r2SCAN run on Ba5(BO3)3(CN) (space group C2221) finished: low-frequency dielectric constant = 12
r2SCAN run on CPb₃ (space group Pmmn, #59) finished: D(E) averaged from about 0.2 eV below to about 0.2 eV above E_F = 0.436 states/eV per atom
r²SCAN+rVV10 run on Li₂Pb₃ThTe₆ (space group C2/m, #12) finished: magnitude of e²qQ/h at the Th site = 307 MHz, Th NQR frequency ν_NQR (highest line) = 89.2 MHz
r2SCAN run on CaAg5In (space group I-4m2) finished: reflectance at a wavelength of 450 nm = 61 %, reflectance at a wavelength of 550 nm = 74 %, reflectance at a wavelength of 633 nm = 81 %, reflectance at a wavelength of 650 nm = 82 %
r2SCAN run on Y₅SnTe₄ (space group I4/m, #87) finished: mass density = 6.02 g/cc, decomposition energy (negative if stable) = 4 meV per atom, cohesive energy per atom = 4.76 eV per atom, D(E_F) = 0.45 per eV per atom
r²SCAN+rVV10 run on K₂PmDySe₄ (space group P2/m, #10) finished: potassium 3p occupation number per atom = 6.0, K 3p-band center vs. VBM (occupied states) = -13.10 eV, promethium 5d occupation number per atom = 1.8, dysprosium 5d occupation number per atom = 1.8, selenium 4p occupation number per atom = 4.9, Se 4p-band center vs. VBM (occupied states) = -1.50 eV
r²SCAN+rVV10 run on rock-salt YTe finished: real part of the relative permittivity at 633 nm = -2.4, imaginary part of the relative permittivity at 633 nm = 3.0
r2SCAN run on Sc₃N₂ (space group C2/m, #12) finished: mean atomic volume = 14 Å^3/atom
LDA run on Ti₂S₃Te (space group P3m1, #156) finished: heat of formation = -1.3 eV per atom
GAM run on CsO (space group Cmce, #64), ε_[010] = +2.25%, uniaxial finished: low-frequency dielectric constant = 10
r2SCAN run on La₃NiGaS₇ (space group P6₃, #173) finished: shear modulus = 27.6 GPa, Young's modulus = 71.5 GPa, Poisson's ratio = 0.29, mass density = 4.68 g/cc, modulus of hydrostatic compression = 56.8 GPa, universal elastic anisotropy (A_U) = 1.2
r²SCAN + SOC run on Ir4Si5 (space group P21/m) (remark: The undoped crystal's own electrons and holes change the coefficient by 10 μV/K or more up to 10²¹ per cm³ at 300 K, up to 10²¹ at 600 K and up to 10²¹ at 900 K, and the second set's often at heavier doping and lower temperature too. Those values, of which some even have their sign reversed, hang on the overlap, and on giving electrons and holes the same relaxation time. HSE06 gives these bands no gap) finished: Seebeck coefficient at zero doping and T = 300 K = -1 μV K⁻¹, Seebeck coefficient at zero doping and T = 600 K = -3 μV K⁻¹, Seebeck coefficient at zero doping and T = 900 K = -4 μV K⁻¹
HSE12s run on Nb6IrPd (space group I4/mmm) finished: D(E) averaged from about 0.2 eV below to about 0.2 eV above E_F = 0.877 states/eV per atom
PBEsol run on Gd₂Ni₂Sn (space group Immm, #71) finished: lowest zone-center optical phonon frequency (negative if imaginary) = 101.8 cm⁻¹
r2SCAN run on MnAlP (space group Pnma, #62) finished: unscreened Drude plasma energy = 2.52 eV, minimum principal-axis bare plasma energy ħω_p,min = 2.07 eV, first (lowest) plasmon energy = 20.58 eV, total solar absorptance of an opaque surface = 47 %, visible light transmittance of a 10 nm film = 17 %, bandwidth of hyperbolic dispersion = 0.00 eV
r2SCAN run on Zr–Ta–B–N glass (50 at.% Zr, 10 at.% Ta, 5 at.% B and 35 at.% N) (remark: a learned potential made the glass; some cells are partly ordered; this method failed its lab check) finished: combined electronic and vibrational thermal conductivity at 600 K = 6.07 W/m·K
r²SCAN+rVV10 run on C₁₆H₁₆N₄O₃ (space group P1̄, #2) finished: calculated minimum direct band gap = 2.04 eV
r²SCAN with HSE06 band edges run on SrIn2O4 (space group Pnma), Co on In's site, site 4c at 0.08 0.25 0.89 (remark: further charges may be stable) finished: number of unpaired electrons in the +2 charge state = 2, number of unpaired electrons in the +1 charge state = 1, number of unpaired electrons in the -1 charge state = 3
MACE-MPA-0+D3(BJ) (machine-learned potential) run on Be₂LiGaSe₄ (space group I4̄2m, #121) finished: lowest zone-center optical phonon frequency (negative if imaginary) = 99.88 cm⁻¹
r2SCAN run on Sr₂Lu₂O₅ (space group P3̄m1, #164) finished: heat of formation = -3.3 eV per atom
r²SCAN+D3(BJ)-ATM run on FrInSe₂ (space group R3̄m, #166) finished: harmonic mean of the directional hole effective masses = 0.602 mₑ
r2SCAN run on BaPt₄Ge₁₂ (space group Im3̄, #204) finished: wavelength at the reflectance minimum = 610 nm, reflectance at the dip minimum = 43 %
r²SCAN+U + SOC run on orthorhombic Li₂NiO₂, electrons in the conduction band finished: thermopower at 900 K for a doping level of 1e+18 cm⁻³ = -798 μV K⁻¹, thermopower at 900 K for a doping level of 1e+19 cm⁻³ = -599 μV K⁻¹, thermopower at 900 K for a doping level of 1e+20 cm⁻³ = -402 μV K⁻¹, thermopower at 900 K for a doping level of 1e+21 cm⁻³ = -213 μV K⁻¹
PBEsol run on BaCrF6 (space group Fm-3m), spins 120° spiral finished: mean atomic volume = 21 Å^3/atom [experiment: BaCrF6 (R-3m): volume 13.83 Å³/atom (diffraction)]
r2SCAN run on Rh2Al5 (space group P63/mmc), (0001) surface, ending in 3 Al over Rh4Al3 finished: work function = 3.9 eV
PET-OMat-S (machine-learned potential) run on BaMgPd₂Zn₂ (space group P3̄m1, #164), biaxially strained by -0.5% in the (112̄0) plane finished: mean atomic volume = 22 Å^3/atom
r2SCAN run on Sc4RhAu2Zn (space group R-3m) finished: absorption cross section per unit volume of a small sphere in water from 400 to 700 nm = 23 μm²/μm³, absorption cross section per unit volume of a small sphere in water from 700 to 1350 nm = 8.2 μm²/μm³
r²SCAN+rVV10 run on I4/mcm CoSn2(110) on R-3c LaAlO3(10-11) finished: closest atomic contact across the interface = 2.10 Å, interface dipole = 1.35 eV
r2SCAN run on NiIr (space group Pmma, #51) finished: average Bader volume per Ni atom = 9.5 Å³, average Bader volume per Ir atom = 15.4 Å³
r²SCAN+rVV10 run on monolayer PdSe₂ contacted by CuZn(110) (remark: the sheet didn't stay whole) finished: unrelaxed work of adhesion = 2.473 J m-2, interlayer distance = 2.108 Å, contact work function = 4.821 eV, change in vacuum level upon adsorption of the 2D material = 0.178 eV
PBEsol run on K₂LiIrH₆ (space group P3̄m1, #164) finished: lowest zone-center optical phonon frequency (negative if imaginary) = 81.39 cm⁻¹
rSCAN run on WMoCo (space group P3m1) (remark: doubtful: it includes the strain energy of another functional's geometry) finished: heat of formation = 0.4 eV per atom